CTe<sub>2</sub> (P4<sub>2</sub>/mnm), at 3 GPa
functional: DFT-LDA
remark: doubtful: it relaxed to a cell whose proportions differ from the given one's by over 8%
volume: 25.5 Å³/atom

Sn (P-62m)
functional: PET-OMAD-S (machine-learned potential)
volume: 26.3 Å³/atom
measured: Sn (I41/amd): volume = 27.05 Å³/atom (diffraction)

B19 MoIr (Pmma), +2% biaxial strain in the (001) plane
functional: MACE-MPA-0 (machine-learned potential)
volume: 15.3 Å³/atom
measured: unstrained MoIr (Pmma): volume = 14.64 Å³/atom (diffraction)

Rb2Li2ThO4 (C2/m), +2.25% biaxial strain in the (010) plane
functional: rMS-RPBEl
remark: doubtful: the cell isn't fully relaxed
volume: 17.7 Å³/atom

ZnHg5Se2Te4 (Cm), at 2 GPa
functional: GGA-PBEsol
volume: 30.1 Å³/atom

BaNi<sub>2</sub>P<sub>2</sub> (I4/mmm)
functional: r²SCAN
volume: 18.4 Å³/atom

LiCaSb (F-43m)
functional: r²SCAN
volume: 29.9 Å³/atom

Li(H<sub>2</sub>SeO<sub>3</sub>)(HSeO<sub>3</sub>) (Pc)
functional: r²SCAN
volume: 10.8 Å³/atom
measured: volume = 10.77 Å³/atom (diffraction)

K2CaMgBi2 (P-4m2)
functional: r2SCAN+rVV10
volume: 36.2 Å³/atom

BaNi6As2 (P4/mmm)
functional: r²SCAN
volume: 15.8 Å³/atom

In<sub>4</sub>AuSb<sub>5</sub> (Imm2)
functional: HSE
volume: 33.8 Å³/atom

BaSrScTiO<sub>6</sub> (F-43m)
functional: MS-B86bl
volume: 13.7 Å³/atom

VAu<sub>3</sub> (P4/nmm)
functional: r²SCAN
volume: 16.6 Å³/atom

LiNb7O12 (P21/c)
functional: r²SCAN
volume: 12.6 Å³/atom

Ti<sub>4</sub>ZrS<sub>10</sub> (P-3m1)
functional: rev-vdW-DF2
volume: 19.4 Å³/atom

alpha-MgH<sub>2</sub> (P4<sub>2</sub>/mnm)
functional: BLYP
volume: 10.4 Å³/atom
measured: volume = 10.27 Å³/atom (diffraction)

La<sub>4</sub>BiPS<sub>2</sub> (P2/m)
functional: r2SCAN+rVV10
volume: 28.5 Å³/atom

Y<sub>6</sub>RhTe<sub>2</sub> (P-62m)
functional: r2SCAN+rVV10
volume: 26.7 Å³/atom

MgVRu2 (P4/mmm)
functional: r²SCAN
volume: 14.1 Å³/atom

Cs<sub>2</sub>KTmF<sub>6</sub> (Fm-3m)
functional: r²SCAN
volume: 20.5 Å³/atom

In<sub>3</sub>B<sub>4</sub> (C2/m)
functional: r²SCAN
volume: 16.6 Å³/atom

BaGd2O3 (C2/m)
functional: GGA-PBEsol
volume: 15.8 Å³/atom

K2YNb6Cl18 (R-3)
functional: r²SCAN
volume: 24.0 Å³/atom

PtCu3Al6 (P3m1), -1.2% biaxial strain in the (0001) plane
functional: GGA-PBEsol
volume: 14.7 Å³/atom